Calculated properties

- Ta3TiC2 (P3m1): GGA-PBEsol ΔEf -0.66 eV atom⁻¹
- Sr2Ga (Pnma): r²SCAN ΔEf -0.31 eV atom⁻¹
- AlBe4Fe (F-43m): r²SCAN ΔEf -0.19 eV atom⁻¹
- InLaS3 (Pnma): r²SCAN ΔEf -1.64 eV atom⁻¹
- Ti6Sc13CsSe10S22 (P2/m): GGA-PBEsol ΔEf -1.65 eV atom⁻¹
- HfGeTe (P4/nmm): GGA-PBEsol ΔEf -0.74 eV atom⁻¹
- Ni4B2S6O25 (P-3): r2SCAN+U ΔEf -1.65 eV atom⁻¹
- Zn15Rh2Sc2 (R-3m): r²SCAN ΔEf -0.29 eV atom⁻¹
- Cu3Ni2 (P-3m1): MACE-MPA-0 (machine-learned potential) ΔEf 0.27 eV atom⁻¹
- In2Pd9Ca (P4/mmm): r²SCAN ΔEf -0.48 eV atom⁻¹
- Sn4Co (P4/nbm): r2SCAN+rVV10 ΔEf 0.05 eV atom⁻¹
- Sc2Si5Sb3 (P-1): r2SCAN+rVV10 ΔEf -0.35 eV atom⁻¹
- Ti5S6 (P-3m1): r2SCAN+rVV10 ΔEf -1.60 eV atom⁻¹
- FeSi-type GaPd: PET-OMAD-S (machine-learned potential) ΔEf -0.70 eV atom⁻¹; vs observed: formation enthalpy = -143 kJ/mol (by high-temperature direct synthesis calorimetry)
- Mo2V4TiHfN4 (Pmn2_1), superlattice, 2/2 stacking: GGA-PBEsol ΔEf -0.93 eV atom⁻¹
- Pd2Mg2H (Cmce): GGA-PBEsol ΔEf -0.57 eV atom⁻¹
- L21 AlZrNi2: GGA-PBEsol ΔEf -0.62 eV atom⁻¹
- Ba2VO9P2 (C2/c): r2SCAN+U ΔEf -2.99 eV atom⁻¹
- KEuGeS4 (P21): HSE ΔEf -1.20 eV atom⁻¹
- MgCsSb (P4/nmm): r2SCANh ΔEf -0.77 eV atom⁻¹
- OsGaSr2O6 (Fm-3m): r²SCAN ΔEf -2.29 eV atom⁻¹
- InMg2SbO6 (R3): HSE ΔEf -2.06 eV atom⁻¹
- WCoN2 (P6_3/mmc): r²SCAN ΔEf -0.35 eV atom⁻¹
- MgHoRbCl6 (P-31c): r2SCAN+rVV10 ΔEf -2.47 eV atom⁻¹
- TlAgTe2 (I-4m2): optB88-vdW ΔEf -0.03 eV atom⁻¹; vs observed: formation enthalpy = -62.1 kJ/mol, or -0.1609 eV/atom (298 K, EMF)
- In2CaTe3 (P-3m1): r2SCAN+rVV10 ΔEf -0.87 eV atom⁻¹
- In3Ag5Sr2 (Ibam): r²SCAN ΔEf -0.29 eV atom⁻¹
- Zn2GdNdAs2O2 (P4mm): r²SCAN ΔEf -2.00 eV atom⁻¹
- VTi2C3 (P-3m1): GGA-PBEsol ΔEf -0.81 eV atom⁻¹
- Cr2Co8In5Ga (I4/mmm): mBEEF (remark: doubtful: it includes the strain energy of another functional's geometry) ΔEf 0.07 eV atom⁻¹
- Ga3MgSr2 (Cm): MACE-MPA-0 (machine-learned potential) ΔEf -0.40 eV atom⁻¹
- Be4ZnTe5 (I-4m2): PET-OMat-S+D3(BJ) (machine-learned potential) ΔEf -0.32 eV atom⁻¹